Simulation summary

Q: What does DFT-PBEsol give for ZnLu₂Sb in Amm2, orthorhombic?
A: The lowest optical phonon at the zone centre (negative if imaginary) is 65.44 cm⁻¹, the electron-phonon coupling constant λ is 0.324 and the electrons' mean free path at 300 K is 5.413 nm.

Q: What does r2SCAN+rVV10 give for GaCa₃Sb₃ in Cmce, orthorhombic?
A: The calculated least direct gap with spin-orbit coupling is 0.05 eV.

Task: estimate the r2SCAN+rVV10 result for Ge₂Te₃ in P3̄1m, trigonal.
Answer: net moment 0.0 μB per atom

Q: What does r2SCAN+SOC give for YNa₂SbSe₄ in P2/m, monoclinic?
A: The valence spin splitting is 0.00 meV, the valence spin splitting coefficient α is 0.00 eV Å, the conduction spin splitting is 0.00 meV and the conduction spin splitting coefficient α is 0.00 eV Å.

Task: estimate the hybrid DFT (HSE06) result for Na2MnHf2Te6 in C2/m.
Answer: calculated band gap 1.0 eV

Q: What does DFT (r2SCAN) give for a (010)-oriented Ga₅AgCa₆ surface in Cmmm, orthorhombic (thickness t = 15.3 Å) (remark: doubtful: the cells may differ in a second way, such as a distortion that only some of them made, so their differences needn't come from the stated change)?
A: The work function is 3.2 eV.

Q: What does PET-MAD-S 1.6 (machine-learned potential) give for Pb2Ag2SeTeF2 in P4mm?
A: The lowest optical phonon at the zone centre (negative if imaginary) is 17.83 cm⁻¹.

Task: estimate the PET-OMat-S+D3(BJ) (machine-learned potential) result for carbon dioxide in R3̄m, rhombohedral (external pressure of 1.5 GPa).
Answer: volume 13 Å³ per atom
In experiments on CO2 (Pa-3) at ambient pressure, the volume is 14.82 Å³/atom (150 K, diffraction).

Q: What does DFT (r2SCAN) give for Ca3GaAs3 in Pnma (at 300 K)?
A: The frequency below which heat is carried (50%) is 53 cm-1 and the frequency below which heat is carried (90%) is 125 cm-1.

Task: estimate the r2SCAN+rVV10 result for C₁₄H₁₆N₂S₄ in C2/c, monoclinic.
Answer: hole mass (along b) 2.9 m_e and hole mass (along c) 5.3 m_e

Task: estimate the DFT (r2SCAN) result for Ag₂Mg₃Sc in Pmc2₁, orthorhombic.
Answer: mean Bader charge (Sc) 1.39 e, mean Bader charge (Mg) 1.41 e and mean Bader charge (Ag) -2.81 e

Q: What does DFT-PBEsol give for Ag5Al in P4/mmm (+1.5% uniaxial strain along [100], other dimensions held)?
A: The density of states within about 0.2 eV of the Fermi level is 0.289 states/eV per atom, the energy relative to the unstrained cell is 1.968 meV/atom and the uniaxial stress, positive in tension is 2.263 GPa.